Bi₁₂O₂₀Ti (space group I23, #197), O monovacancy (VO), 8c site at fractional coordinates (0.4, 0.4, 0.4), growth optimized for forming this defect; r2SCAN with HSE06 band edges (remark: further charges may be stable); formation energy with Fermi level at valence band top (charge +2) -3.28 eV; formation energy with Fermi level at valence band top (charge 0) 3.02 eV
K3PtIn3O8 (space group R-3m); r2SCAN meta-GGA; volume 15 Å³/atom
Bi₃La₂MgRh₄ (space group P4̄m2, #115); r2SCAN meta-GGA; mean Bader charge (La) 1.55 e; mean Bader charge (Mg) 1.51 e; mean Bader charge (Rh) -1.02 e; mean Bader charge (Bi) -0.18 e
La₃S₆Y (space group R3̄, #148), holes; HSE06+SOC; highest power factor over relaxation time (300 K) 7.3 ×10¹⁰ W/(m K² s)
Ba₂BiO₆Ta (space group C2/m, #12), light: sun, lifetime: 1, gap: G0W0, bands: semilocal; G0W0@r2SCAN, with r2SCAN's spin-orbit correction; calculated band gap in the cell 3.27 eV; vs experiment: Ba2BiO6Ta (R-3): band gap 3.2 eV (film, 40 nm, optical absorption)
BaP₈ (space group P1̄, #2), P-site S (SP), 2i site, fractional coordinates 0.1, 0.38, 0.67, growth regime where this defect forms most readily; r2SCAN with HSE06 band edges; formation energy with Fermi level at valence band top (charge +1) 0.73 eV; formation energy with Fermi level at valence band top (charge 0) 1.58 eV; formation energy with Fermi level at valence band top (charge -1) 2.48 eV
AgSn3Se4 (space group I4/mmm); r2SCAN+rVV10; calculated band gap with spin-orbit coupling 0.00 eV
YWO4 (space group Cmmm); r2SCAN+U; shear modulus 82 GPa; Young's modulus 216 GPa